Computed values

* Pt1 Ta2 W1 in P4/mmm: DFT-r2SCAN minimum optical phonon frequency ω_min at the Γ point (imaginary modes negative) 42.81 cm^-1
* gallium(III) antimonide-I, ε_biax = +1% in the (001) plane: DFT-PBEsol minimum optical phonon frequency ω_min at the Γ point (imaginary modes negative) 216.8 cm^-1
* C4 Hf1 Nb2 Ta1 in P4/mmm: DFT-r2SCAN minimum optical phonon frequency ω_min at the Γ point (imaginary modes negative) 149.3 cm^-1
* Al1 N2 Y1 in P3m1: DFT (LDA) minimum optical phonon frequency ω_min at the Γ point (imaginary modes negative) 171.3 cm^-1, mean clamped-ion dielectric constant 6.226, directionally averaged long-wavelength refractive index 2.495, Δn (n_e − n_o) -0.143
* Ni2 Ru1 Si6 in P-3m1: SevenNet-0 (machine-learned potential) minimum optical phonon frequency ω_min at the Γ point (imaginary modes negative) 39.83 cm^-1
* ordered Mg0.5Hg0.5Se0.5Te0.5 in R3m: DFT-PBE minimum optical phonon frequency ω_min at the Γ point (imaginary modes negative) 35.45 cm^-1
* Nb2ZrTiN4 in P4mm: SevenNet-l3i5 (machine-learned potential) minimum optical phonon frequency ω_min at the Γ point (imaginary modes negative) 104.9 cm^-1
* ordered MgS0.5Se0.5 in P3m1: DFT-PBEsol minimum optical phonon frequency ω_min at the Γ point (imaginary modes negative) 69.44 cm^-1, isotropic average of the lattice thermal conductivity tensor at 300 K 14.15 W m⁻¹ K⁻¹, lattice thermal conductivity perpendicular to the c axis at 300 K 15.44 W m⁻¹ K⁻¹, κ_ph ∥ c at 300 K 11.59 W m⁻¹ K⁻¹, directionally averaged lattice thermal conductivity at 300 K without isotope scattering 14.94 W m⁻¹ K⁻¹
* alpha-titanium in P6_3/mmc: DFT-r2SCAN minimum optical phonon frequency ω_min at the Γ point (imaginary modes negative) 146.3 cm^-1
* Ni1 Si2 Ti1 in P4/mmm, ε_biax = +3% in the (001) plane: PET-OMat-S (machine-learned potential) minimum optical phonon frequency ω_min at the Γ point (imaginary modes negative) 91.89 cm^-1
* NbC in P-6m2: optB88-vdW minimum optical phonon frequency ω_min at the Γ point (imaginary modes negative) 471.9 cm^-1
* cubic perovskite CsCdF3 in Pm-3m, +1% biaxial strain in the (001) plane: DFT-PBEsol minimum optical phonon frequency ω_min at the Γ point (imaginary modes negative) 73.48 cm^-1
* zinc-blende aluminium arsenide in F-43m, (110) plane strained biaxially by +1.5%, remaining dimensions unchanged: DFT-PBE minimum optical phonon frequency ω_min at the Γ point (imaginary modes negative) 331.6 cm^-1
* zinc-blende cadmium(II) telluride in F-43m, ε_biax = +2% in the (001) plane: PET-MAD-S 1.6 (machine-learned potential) minimum optical phonon frequency ω_min at the Γ point (imaginary modes negative) 129.0 cm^-1
* ordered Sc0.5Ga0.5N in P3m1, under 5 GPa: DFT-PBEsol minimum optical phonon frequency ω_min at the Γ point (imaginary modes negative) 146.5 cm^-1, isotropic average of the lattice thermal conductivity tensor at 300 K 47.09 W m⁻¹ K⁻¹, lattice thermal conductivity perpendicular to the c axis at 300 K 52.26 W m⁻¹ K⁻¹, κ_ph ∥ c at 300 K 36.76 W m⁻¹ K⁻¹, directionally averaged lattice thermal conductivity at 300 K without isotope scattering 48.44 W m⁻¹ K⁻¹
* B3 In1 P4 in P-4m2: GFN1-xTB (tight binding) minimum optical phonon frequency ω_min at the Γ point (imaginary modes negative) -83.01 cm^-1
* C3 Si2 Ti1 in I-4m2: PET-OMat-S (machine-learned potential) minimum optical phonon frequency ω_min at the Γ point (imaginary modes negative) 198.0 cm^-1
* BN in F-43m, -4.5% biaxial strain in the (001) plane, other dimensions held: GFN1-xTB (tight binding) minimum optical phonon frequency ω_min at the Γ point (imaginary modes negative) 1111 cm^-1
* hexagonal magnesium diboride, ε_biax = -0.8% in the (11-20) plane: DFT-r2SCAN minimum optical phonon frequency ω_min at the Γ point (imaginary modes negative) 350.1 cm^-1, total EPC strength λ 0.662, conduction-electron mean free path at 300 K 19.50 nm [observed: unstrained MgB2 (P6/mmm): electron–phonon coupling constant 0.89 (polycrystal, 87.7% dense, by McMillan's formula, McMillan formula with Tc = 39 K)]
* NiSi2 in Fm-3m, -2.4% uniaxial strain along [001], other dimensions held: DFT (LDA) minimum optical phonon frequency ω_min at the Γ point (imaginary modes negative) 325.4 cm^-1
* Hf1 Mo1 Si1 in P3m1: DFT-r2SCAN minimum optical phonon frequency ω_min at the Γ point (imaginary modes negative) 125.0 cm^-1
* B2 Mg1 S6 Sr2 in C2/m: DFT-PBEsol minimum optical phonon frequency ω_min at the Γ point (imaginary modes negative) -61.75 cm^-1
* ScAl2GaN4 in R-3m: PET-OMAD-S+D3(BJ) (machine-learned potential) minimum optical phonon frequency ω_min at the Γ point (imaginary modes negative) 136.1 cm^-1
* 2H-elemental silicon, under +2.25% shear between [1-100] and [11-20]: DFT-PBEsol minimum optical phonon frequency ω_min at the Γ point (imaginary modes negative) 93.63 cm^-1